Simulation summary

According to DFT-LDA, UHg2 [No. 191] has a DOS within ~0.2 eV of E_F of 1.891 states/eV per atom, a Fermi velocity averaged over the Fermi surface of 1.702 10⁵ m/s, a spin polarization ratio near the Fermi energy of 62.49 % and a highest spin moment of any atom of 2.444 μB.
At the DFT (r2SCAN) level, BaCF(111) [No. 12] (outermost layer F, subsurface Ba) shows an E − E_VBM of occupied surface states of 0.30 eV and an isotropic surface stress f (tensile positive) of 0.7 N/m.
At the SG4 level, Li2GeSe3 [No. 44] shows a lowest zone-center optical phonon frequency (negative if imaginary) of 40.26 cm^-1.
At the DFT (r2SCAN) level, Tl2MnTe3O12 [No. 166] shows an energy above the ground-state hull of 0.0 meV atom⁻¹, an atomisation energy per atom of 3.89 eV per atom, a density of 6.87 g/cc and a formation energy E_f calculated with spin–orbit coupling (SOC) of -1.170 eV per atom.
According to r2SCAN+rVV10, GeS [R3m] has a m_h (∥ ab) of 0.35 mₑ and a m*_h,∥c of 0.94 mₑ. In the lab, GeS (orthorhombic layered, Pnma) shows a hole mass of 2.44 m_e (along c, 77 K, ARPES).
According to PET-OMat-S (machine-learned potential), CdGe4Te5 [No. 139] has a V/N of 28 Å³ per atom.
According to r2SCAN+rVV10, C9H6S2 [No. 2] has an E(VB) − E(VB−1) of 0.07 eV.
At the DFT (r2SCAN) level, Ag2TaV2S6 [P-1] shows a stiffness matrix element C45 of 2.2 GPa, a stiffness matrix element C46 of 0.9 GPa and a stiffness matrix element C56 of -0.4 GPa.
According to r2SCAN+rVV10, RhSbBr6 [No. 5] has a distance between the nearest rhodium and bromine atoms of 2.50 Å and a distance between the nearest antimony and bromine atoms of 2.79 Å.
According to DFT (r2SCAN), NaZn2AlS4 [No. 121] has a density of 3.05 g/cc, a signed distance to the hull of all other phases (positive above) of 51 meV atom⁻¹ and an atomisation energy per atom of 3.57 eV per atom.
At the DFT (r2SCAN) level, Ba2Zn3InAl4 [P-4m2] shows an interband ε_2 at 0.5 eV of 43, an interband ε_2 at 0.75 eV of 27, an interband ε_2 at 1 eV of 16, an interband ε_2 at 1.25 eV of 15, an interband ε_2 at 1.5 eV of 17 and an interband ε_2 at 2 eV of 23.
At the DFT (r2SCAN) level, BiTi8O7 [No. 65] shows a distance between the nearest titanium and oxygen atoms of 1.98 Å and a distance between the nearest bismuth and titanium atoms of 2.97 Å.
According to r2SCAN shifted to the HSE06 gap, AuAsF6 [No. 216] has a lowest photon energy with direct absorption coefficient α_dir ≥ 10 μm⁻¹ of 4.99 eV, a direct contribution to the absorption coefficient at 589 nm of 0.00 per μm and a theoretical maximum power conversion efficiency of a 0.5 μm thick solar cell from direct absorption of 0.3 %.
At the vdW-DF2 level, CsLi2As [No. 166] shows an elastic stiffness coefficient c33 of 36.10 GPa, an elastic stiffness coefficient c44 of 3.80 GPa and a ν_H of 0.242.
According to r2SCAN+rVV10, ordered BiSb0.5As0.5 [No. 160] has a V_zz(Sb) of -3.44 ×10²¹ V/m², an electric field gradient asymmetry η at the antimony nucleus of 0.00, a magnitude of the Sb quadrupole coupling constant of 45.1 MHz, a Sb NQR frequency ν_NQR (highest line) of 13.5 MHz, a V_zz(As) of -5.13 ×10²¹ V/m² and an electric field gradient asymmetry η at the arsenic nucleus of 0.00.
According to r2SCAN+rVV10, KC2N2I [No. 12] has a m_e* (DOS) of 1.8 mₑ, an electron effective density of states (Nc) at 300 K of 5.9e+19 cm⁻³, an energy distance from the lowest conduction band to the next of 0.58 eV, a hole mass of 1.9 mₑ, a density of states effective mass of holes of 2.8 mₑ and a valence-band effective DOS at 300 K of 1.1e+20 cm⁻³.
At the DFT (r2SCAN) level, Sc6C3Se2 [No. 12] shows a mean Bader charge on scandium atoms of 1.64 e, a mean Bader charge on carbon atoms of -2.31 e and a mean Bader charge on selenium atoms of -1.46 e.
At the DFT (r2SCAN) level, Tl3B3S10 [No. 2] shows a mean Bader charge on thallium atoms of 0.67 e, a mean Bader charge on boron atoms of 1.64 e and a mean Bader charge on sulfur atoms of -0.69 e.
At the hybrid DFT (HSE06) level, Ca2MgAsSb(100) [No. 36] (4.4 Å thick film) shows a VBM depth below vacuum of 3.8 eV.
At the DFT (r2SCAN) level, Y4NiSeS2 [No. 10] shows a distance between the nearest yttrium and nickel atoms of 2.72 Å, a distance between the nearest yttrium and sulfur atoms of 2.75 Å and a distance between the nearest yttrium and selenium atoms of 2.86 Å.
According to DFT (PBEsol), CaPdP2O6 [R3] has a lowest zone-center optical phonon frequency (negative if imaginary) of 68.00 cm^-1.
According to DFT (r2SCAN), Ta2Nb4Si5 [Ibam] has a bare plasma frequency ω_pl of 2.53 eV, a Fermi velocity v_F (rms) of 3.00 ×10⁵ m/s, a bulk resistivity × electron mean free path of 24.9 ×10⁻¹⁶ Ω m², a minimum plasma frequency of 1.95 eV, an ω_p,max of 3.02 eV and a resistivity–mean free path product along the best axis of 19.1 ×10⁻¹⁶ Ω m².
At the DFT (r2SCAN) level, Ti3H2 [No. 71] shows a V/N of 11 Å³ per atom.
At the DFT (r2SCAN) level, TaRh8 [No. 139] shows a L* of 85, a CIELAB red-green coordinate a* of 4, a CIELAB b* (+ yellow, − blue) of 1 and a chroma (C*_ab) of 5.